Calculated properties

Compound & Symmetry & System & measured & Theory & Remark & Result \\
\hline
CuAu-ordered Ga2AsP & P-4m2 & - & Ga2AsP (alloy, F-43m): band gap 2.0 eV (300 K) & GW (G0W0@r²SCAN) & - & calculated energy band gap 2.04 eV \\
beryllium selenide & P42/mnm & +1% uniaxial strain along [001] & unstrained BeSe (F-43m): band gap 4.2 eV & PBEsol0 & - & calculated energy band gap 4.27 eV \\
BaSr2In & P4mm & - & - & hybrid DFT (HSE06) & - & calculated energy band gap 0.00 eV \\
antiperovskite Sr3BiN(110)/monoclinic LuNbO4(010) interface & - & - & - & r²SCAN+rVV10 with HSE06 band edges & - & ΔE_v (Sr3BiN relative to LuNbO4) 4.73 eV; ΔE_c (Sr3BiN relative to LuNbO4) 0.25 eV \\
Mg15Ti & P-6m2 & - & - & DFT (r2SCAN) & - & magnetic moment per atom 0.00 μB per atom \\
Zn3SeTe2 & P-4m2 & - & - & DFT (r2SCAN) & - & lowest ω_opt(Γ) (< 0 if imaginary) 40.38 1/cm; mean κ_lat (T = 300 K) 10.80 W/(m K); κ_ph(300 K) perpendicular to the c axis 11.72 W/(m K); c-axis lattice thermal conductivity at 300 K 8.941 W/(m K); direction-averaged lattice contribution to the thermal conductivity at 300 K with every element isotopically pure 11.18 W/(m K) \\
BaIn4Ga & Cmcm & - & - & DFT (r2SCAN) & - & L* (CIELAB colour) 87; CIELAB a* 1; CIELAB b* 1; CIE 1976 a,b chroma 2 \\
Sr4Pd2Ag5 & P2/m & - & - & DFT (r2SCAN) & - & mean Bader atomic volume of strontium 20.1 Å³; mean Bader atomic volume of palladium 27.5 Å³; mean Bader atomic volume of silver 29.8 Å³ \\
Nb4AuSiC2(11-20) surface & P-6m2 & 6.3 Å film & - & DFT-PBEsol & - & surface energy γ 2.56 J m-2 \\
ScHfAs2 & R-3m & - & - & DFT (r2SCAN) & - & electric field gradient V_zz at Sc 0.38 ×10²¹ V/m²; Sc quadrupolar asymmetry parameter η_Q 0.00; Sc NQCC (absolute value) 2.04 MHz; highest zero-field quadrupole resonance frequency of the Sc nuclei 0.438 MHz; electric field gradient V_zz at Hf -2.86 ×10²¹ V/m²; Hf quadrupolar asymmetry parameter η_Q 0.00 \\
CsFe(CN)3 & Fm-3m & - & - & DFT (r2SCAN) & - & electron effective mass m* 2.10 m0 \\
K5In3F14 & P4/mnc & - & volume 16.90 Å³/atom (113 K, diffraction) & DFT (r2SCAN) & - & V/N 16.9 Å³ per atom \\
Sr32ZrV7N32 & P1 & - & - & DFT (r2SCAN) & - & ρ_calc 4.54 g cm⁻³; energy above the convex hull of competing phases 23 meV/atom; atomization energy per atom 4.57 eV atom⁻¹ \\
ordered Rb1.5Li0.5S & Ibam & - & - & r²SCAN+rVV10 shifted to the HSE06 gap & - & refractive index for 589 nm light polarised parallel to the a-axis 1.99; refractive index for 589 nm light polarised parallel to the b-axis 1.93; index of refraction for c-polarized light (589 nm) 1.91 \\
Ti4GaSi7 & I-4m2 & - & - & DFT (r2SCAN) & - & elastic stiffness constant C11 290 GPa; elastic stiffness constant C12 111 GPa; elastic stiffness constant C13 55.5 GPa; elastic stiffness constant C33 223 GPa; elastic stiffness constant C44 121 GPa; elastic stiffness constant C66 151 GPa \\
Ba2BiTaO6 & C2/m & Bi on Ba's site & - & r²SCAN with HSE06 band edges & further charges may be stable; The perfect crystal gains by a distortion that a defect or a carrier set off in another calculation, so it is probably unstable at 0 K, and these numbers are for the undistorted form & (3+/+) transition level above the valence band 0.44 eV; (3+/+) transition level below the conduction band 3.09 eV; (+/3-) transition level above the valence band 2.08 eV; (+/3-) transition level below the conduction band 1.45 eV \\